{"formula": "wurtzite BeS", "sg": "P63mc", "case": "at 4.5 GPa", "xc": "HSEsol", "computed Eg [eV]": 4.25, "lab value": "BeS (F-43m) at ambient pressure: band gap = 5.5 eV"}
{"formula": "Ru₂Si", "sg": "Cm", "xc": "HSE06", "computed Eg [eV]": 0.00}
{"formula": "Mn2GeBr6", "sg": "P-31m", "xc": "SOGGA11-X", "computed Eg [eV]": 5.64}
{"formula": "PbAgBr₃", "sg": "Pm", "xc": "HSE06", "computed Eg [eV]": 3.40}
{"formula": "Ac₂H₂TeS", "sg": "P3̄m1", "xc": "HSE06", "computed Eg [eV]": 2.80}
{"formula": "GaAu₂Sc₃", "sg": "P4/mmm", "xc": "HSE06", "computed Eg [eV]": 0.00}
{"formula": "MoHfS₄", "sg": "C2/c", "xc": "r2SCAN", "computed Eg [eV]": 0.00}
{"formula": "AlRbSe₂O₈", "sg": "P3̄m1", "case": "at 8 gigapascals", "xc": "r2SCAN", "computed Eg [eV]": 4.09}
{"formula": "Tl₂RbBr₃", "sg": "Immm", "xc": "r2SCAN+rVV10", "computed Eg [eV]": 3.20}
{"formula": "Pt₂KCs₃H₄", "sg": "P4̄m2", "case": "using the KRb₃Pt₂H₄ cell parameters", "xc": "HSE06", "computed Eg [eV]": 2.48}
{"formula": "K4AgF5", "sg": "I4/m", "xc": "HSE06", "computed Eg [eV]": 4.79}
{"formula": "delta-GaSe", "sg": "P6₃mc", "case": "under uniaxial strain of +1% in the [11̄00] direction", "xc": "HSE06+D3(BJ)", "computed Eg [eV]": 1.77, "lab value": "GaSe (P63mc): band gap = 3.5 eV (film, 1 layer, 77 K, scanning tunnelling spectroscopy)"}
{"formula": "WMoBa₂O₆", "sg": "Fm3̄m", "xc": "r2SCAN", "computed Eg [eV]": 0.00}
{"formula": "MgNi2AsO6", "sg": "P1", "xc": "HSE06", "computed Eg [eV]": 2.21}
{"formula": "KSnSe3", "sg": "P-1", "xc": "HSE06", "computed Eg [eV]": 1.55}
{"formula": "Nb₂TaLiNa₂O₆", "sg": "P3m1", "xc": "HSE06", "computed Eg [eV]": 2.22}